Calculated properties

When La₂AuGa (P2₁/m) is calculated with r²SCAN, the volume is 28.1 Å³/atom.
We ran r2SCAN+rVV10 on C₁₀H₁₂ClF₆N₄OPPtS (P1̄) and found that its volume is 10.9 Å³/atom.
When CaGa2Se4 (P-42m) is calculated with HSE, the volume is 29.2 Å³/atom. As measured, CaGa2Se4 (Fddd) has a volume of 25.00 Å³/atom (diffraction).
When ordered In₀.₇₅Al₀.₂₅N (Cm) is calculated with r²SCAN, the volume is 14.2 Å³/atom.
We ran SevenNet-l3i5 (machine-learned potential) on CaCo₂Ge₂ (I4/mmm) and found that its volume is 16.3 Å³/atom.
When perovskite KCuF3 (I4/mcm) is calculated with GGA-PBE, the volume is 14.2 Å³/atom. As measured, it has a volume of 13.49 Å³/atom (diffraction).
When V2NiRh9 (P4/mmm) is calculated with r²SCAN, the volume is 13.3 Å³/atom.
We ran r²SCAN on fct FePt and found that its volume is 14.0 Å³/atom. Experiment gives FePt (P4/mmm) a volume of 13.70 Å³/atom (diffraction).